First-principles data

r2SCAN predicts that KLiSn4I10 (space group I422) has a calculated smallest direct gap of 1.714 eV.
r2SCAN+U+rVV10 predicts that CsHgCrBr6 (space group P312) has a distance to the next valence band of its spin of 0.00 eV.
r2SCAN predicts that YSnS (space group P4/nmm) has an electrons per atom (filled shells, Y 4d) of 1.8, an electrons per atom (filled shells, Sn 5s) of 1.4, a band centre from the Fermi level (filled shells, Sn 5s) of -7.38 eV, an electrons per atom (filled shells, Sn 5p) of 2.8, an electrons per atom (filled shells, S 3p) of 4.8 and a band centre from the Fermi level (filled shells, S 3p) of -3.64 eV.
r2SCAN predicts that ScNiSi (space group P-62m) has a volume of 14.6 Å³/atom. In the lab, ScNiSi (Pnma) shows a volume of 14.81 Å³/atom (diffraction).
r2SCAN+rVV10 predicts that Ba2Ca2Sb2F (space group I4/mmm) (remark: metallic, and in good metals electrons carry most of the heat) has a bulk over shear modulus of 1.58, a longitudinal sound speed of 3.92 km/s, a transverse sound speed of 2.30 km/s, a mean sound speed of 2.55 km/s, a Debye temperature of 243 K and a minimum lattice thermal conductivity of 0.48 W/(m K).
r2SCAN+rVV10 predicts that InGa2Bi2 (space group P4/mbm) has a reflectance (450 nm) of 84 %, a reflectance (550 nm) of 82 %, a reflectance (633 nm) of 82 % and a reflectance (650 nm) of 81 %.
r2SCAN with spin–orbit coupling predicts that CaZn2N2 (space group P-3m1) has a valence spin splitting of 0.00 meV, a valence spin splitting coefficient α of 0.00 eV Å, a conduction spin splitting of 0.00 meV and a conduction spin splitting coefficient α of 0.00 eV Å.
r2SCAN predicts that Cd substituting for Cu in Ba2CuZn (space group P63/mmc) (1 in 8) has a lattice constant a of 4.550 Å, a lattice constant c of 17.18 Å, a mean distance from the doped site to its 3 nearest neighbours of 2.749 Å and a change in volume per atom of 2.020 %.